First-principles data

Compound; Symmetry; System; Method; Remark; Atomic volume [A^3/atom]; observed
Ba2RuBO6; Fm-3m; -; MACE-MPA-0 (machine-learned potential); not the ground state; 11.9; -
half-Heusler YPtSb; -; -; PBE+D3; -; 23.3; volume = 23.05 Å³/atom (diffraction)
Hf2PtS2Se4; Cm; -1% uniaxial strain along [001]; rev-vdW-DF2; -; 22.9; -
CaIn2Sb2; R-3m; -; r2SCAN+rVV10; -; 31.8; -
ScTi3Sb4; R-3m; -; r2SCAN+rVV10; -; 22.6; -
NiAl2Cl8; C2/c; -; r2SCAN+U+rVV10; -; 24.5; -
calcite-type FeBO3; -; under uniaxial strain of +1% in the [0001] direction; PBEsol; -; 8.8; unstrained FeBO3 (R-3c): volume = 8.95 Å³/atom (diffraction)
CaZnF4; I4_1/a; -; HSEsol; -; 12.4; volume = 13.00 Å³/atom (diffraction)